First-principles data

Q: What does GGA-PBEsol give for PdSr₃Ca [I4mm] (remark: without LO-TO splitting)?
A: The highest-frequency Γ mode without LO–TO splitting is 162 1/cm.

Q: What does r²SCAN shifted to the HSE06 gap give for BaWO4 [Cmcm]?
A: The direct optical absorption onset E_onset at 1 μm⁻¹ is 4.14 eV, the calculated excess of the optical onset over the energy gap is 0.66 eV, the direct optical absorption onset E_onset at 10 μm⁻¹ is 4.44 eV, the direct absorption coefficient at 589 nm is 0.00 per μm and the photovoltaic efficiency limit of a 0.5 μm film from direct optical transitions is 0.0 %.

Q: What does r2SCAN meta-GGA give for Y3Cu2Ga4 [C2/m]?
A: The Y 4d PDOS per atom integrated over occupied states is 2.1, the occupied Y 4d band centre relative to E_F is -2.39 eV, the Cu 3d PDOS per atom integrated over occupied states is 9.7, the occupied Cu 3d band centre relative to E_F is -3.33 eV, the Ga 4s PDOS per atom integrated over occupied states is 1.1 and the occupied Ga 4s band centre relative to E_F is -6.75 eV.

Q: What does r²SCAN + spin-orbit coupling give for mobile electrons in TaY₃O₇ [Cmcm]?
A: The maximum S²σ/τ at 300 K is 9.8 ×10¹⁰ W/(m K² s), the maximum S²σ/τ at 600 K is 17 ×10¹⁰ W/(m K² s) and the maximum S²σ/τ at 900 K is 19 ×10¹⁰ W/(m K² s).

Q: What does r2SCAN meta-GGA give for RuTi₈ [I4/mmm] (at 12 GPa)?
A: The volume is 15 Å³ per atom.

Task: estimate the r2SCAN meta-GGA result for Bi₂MoTi₈ [C2/m].
Answer: C11 141 GPa, C12 63.1 GPa, C13 55.6 GPa, C22 190 GPa, C23 81.6 GPa and C33 173 GPa

Q: What does HSE06 + spin-orbit coupling give for mobile electrons in Sr₂Te₃O₈ [C2/c]?
A: The Seebeck coefficient at 300 K and a carrier concentration of 1e+18 cm⁻³ is -634 μV K⁻¹, the Seebeck coefficient at 300 K and a carrier concentration of 1e+19 cm⁻³ is -436 μV K⁻¹ and the Seebeck coefficient at 300 K and a carrier concentration of 1e+20 cm⁻³ is -241 μV K⁻¹.

Q: What does r²SCAN+U give for MoCrO₄ [P-42₁m]?
A: The theoretical density is 5.53 g/cc and the energy relative to the most stable decomposition products is -12 meV atom⁻¹.

Task: estimate the r²SCAN+rVV10 with HSE06 band edges result for HfGeO₄(112) [I4₁/a] covered by TbVO₄(100) [I4₁/amd] (remark: 4f levels left out).
Answer: valence band offset ΔE_v (positive if lower in the substrate) -0.389 eV and conduction band offset ΔE_c (positive if lower in the substrate) -2.18 eV

Q: What does HSE06 hybrid DFT give for Mg(ClO2)2·6H2O [P42/nmc]?
A: The calculated bandgap is 5.1 eV.

Measurements on the interface of Ge with AlAs find a valence band offset of 0.95 eV (in size, photoemission).
Task: estimate the HSE06 + spin-orbit coupling result for the AlAs/Ge interface, strained to GaAs (110).
Answer: valence band offset ΔE_v (positive if lower in the second layer) -1.258 eV, calculated E_g(first layer) 1.969 eV and calculated E_g(second layer) 0.711 eV

Q: What does r2SCAN meta-GGA give for the RhLaSr₃O₆ (11-20) surface [R-3c] (outermost layer 2 Sr, subsurface 2 O)?
A: The shift of the outer Sr atoms toward the vacuum, relative to the slab midplane is -0.23 Å.

Q: What does r2SCAN meta-GGA give for Y2Ru2Zn2C [C2/m]?
A: The real relative permittivity (n² − k²) at 633 nm is 3.8 and the imaginary part of the relative permittivity at 633 nm is 20.

Q: What does r²SCAN+U give for BaCu₂As₂O₈ [P-1]?
A: The AFM–PM transition temperature T_N is 14 K, the mean-field critical temperature is 30 K, the Θ_CW is -27 K, the magnon bandwidth W is 17 meV, the maximum spin wave speed c_max is 8.9 km s⁻¹ and the minimum magnon velocity v_min is 1.8 km s⁻¹.

Task: estimate the HSE06 hybrid DFT result for an Au dopant on a Hf site (AuHf) in amorphous Hf₃₃.₃₃O₆₆.₆₇ (mean over sites) (remark: this method failed its lab check; a learned potential made the glass).
Answer: charge-state transition level (0/-) referenced to the VBM 0.91 eV, charge-state transition level (0/-) under the CBM 4.71 eV, charge-state transition level (-/2-) referenced to the VBM 2.94 eV, charge-state transition level (-/2-) under the CBM 2.68 eV, charge-state transition level (2-/3-) referenced to the VBM 2.65 eV and charge-state transition level (2-/3-) under the CBM 2.97 eV

Q: What does r2SCAN meta-GGA give for AuPt₄Mn₅ [P4/mmm] (spins alternating (110) planes)?
A: The volume is 15 Å³ per atom.

Q: What does HSEsol give for NiCo₃Pt [R3m] (-1.5% uniaxial strain along [010])?
A: The calculated bandgap is 0.0 eV.

Q: What does r2SCAN meta-GGA give for a dilute Ge solute in HfMn6Sn6 [P6/mmm] (remark: it replaces Sn)?
A: The enthalpy of solution at saturation is 1.00 eV and the change in volume on solute incorporation is -9.7 Å³ per solute atom.

Task: estimate the r²SCAN+rVV10 result for PaLi₂Se₃ [Immm].
Answer: average QTAIM atomic volume of Li 4.0 Å^3, average QTAIM atomic volume of Pa 21.0 Å^3 and average QTAIM atomic volume of Se 36.1 Å^3

Task: estimate the r²SCAN with HSE06 band edges result for a F dopant on an O site (FO) in Na₂Sb₄O₇ [C2/c] (site 8f at 0.14 0.14 0.49).
Answer: zero-phonon line energy E_ZPL for capture of a hole by the defect with charge -1 2.76 eV, reorganization energy for hole capture by the q = -1 defect 1.72 eV, E_em (radiative h⁺ capture, initial charge -1) 1.04 eV and free-to-bound emission linewidth at 300 K (hole capture in charge state -1) 0.74 eV

Task: estimate the r2SCAN meta-GGA result for Au₃Sb₂ [P-3m1].
Answer: lightness (L*) 90, a* 0.00, CIE 1976 b* coordinate 1 and CIE 1976 a,b chroma 1

Q: What does r²SCAN and r²SCAN+rVV10 give for NbOBr₂ [C2]?
A: The ε_s is 13.

Q: What does r2SCAN meta-GGA give for Ca3Ni4Ga4 [I-43m]?
A: The λ_e-ph is 0.26, the relative contribution of the three lowest phonon branches to λ is 17 %, the critical temperature for superconductivity is 0.00 K, the superconducting critical temperature T_c (anisotropic calculation) is 0.00 K, the electronic heat capacity coefficient renormalised by electron-phonon coupling is 13 mJ/(K² mol of formula units) and the Fermi-level density of states g(E_F) summed over spin is 0.40 per eV per atom.

As measured, V2CaO6 (C2/m) has a bulk modulus of 49.1 GPa (powder, high-pressure synchrotron X-ray diffraction).
Task: estimate the r2SCAN meta-GGA result for V₂CaO₆ [Pmn2₁].
Answer: band-gap shift per unit pressure -52.0 meV/GPa, calculated volumetric deformation potential of the energy gap 1.56 eV, calculated a_V (lowest direct gap) -0.05 eV and bulk modulus 30.0 GPa

Task: estimate the r2SCAN meta-GGA result for Zn₄CaSr₃ [P4/mmm] (remark: metallic, and in good metals electrons carry most of the heat).
Answer: B/G 1.53, P-wave velocity V_P 3.64 km s⁻¹, S-wave velocity V_S 2.15 km s⁻¹, average sound velocity 2.39 km s⁻¹, Debye temperature 234 K and theoretical minimum κ_L 0.48 W/(m·K)

Task: estimate the r²SCAN+U shifted to the HSE06 gap result for Bi2FeCrO6 [R3].
Answer: calculated excess of the optical onset over the energy gap 0.08 eV, direct optical absorption onset E_onset at 10 μm⁻¹ 3.01 eV, direct absorption coefficient at 589 nm 0.00 per μm and photovoltaic efficiency limit of a 0.5 μm film from direct optical transitions 7.5 %

Q: What does PET-OMat-S (machine-learned potential) give for Na2InAlS4 [I-4]?
A: The volume is 25 Å³ per atom.

Q: What does r²SCAN+U give for Mn₃AgO₈ [C2/m]?
A: The ⟨q_Bader⟩(Ag) is 1.09 e, the ⟨q_Bader⟩(Mn) is 2.02 e and the ⟨q_Bader⟩(O) is -0.89 e.

Q: What does r²SCAN+rVV10 give for the TbTe(100) [Fm-3m]/MgB₄(100) [Pnma] interface?
A: The shortest nearest-neighbour distance across the interface is 2.59 Å.

Q: What does r2SCAN meta-GGA give for SnMgYb [P-62m]?
A: The real relative permittivity (n² − k²) at 633 nm is 16 and the imaginary part of the relative permittivity at 633 nm is 32.

Q: What does r²SCAN with HSE06 band edges give for a Si dopant on a N site (SiN) in BaN₆ [P2₁/m] (site 2e at 0.35 0.25 0.89)?
A: The zero-phonon line (ZPL) for electron capture at q = 0 is 2.69 eV, the reorganisation energy λ for electron capture by a centre of charge 0 is 1.06 eV, the avg. phonon energy (e⁻ capture at q = 0) is 54 meV, the classical activation energy for non-radiative electron capture by a centre of charge 0 is 0.63 eV, the PL band maximum ħω_max for radiative capture of a CBM electron in charge state 0 is 1.63 eV and the emission FWHM at 300 K for electron capture in charge state 0 is 0.64 eV.

Q: What does r²SCAN+rVV10 give for the NbMnS₅ (201) surface [P2₁/m] (outermost layer a half-occupied layer of S, subsurface 2 S, a half-occupied layer of S and S)?
A: The m_loc of the uppermost Mn sites is 3.01 μ_B.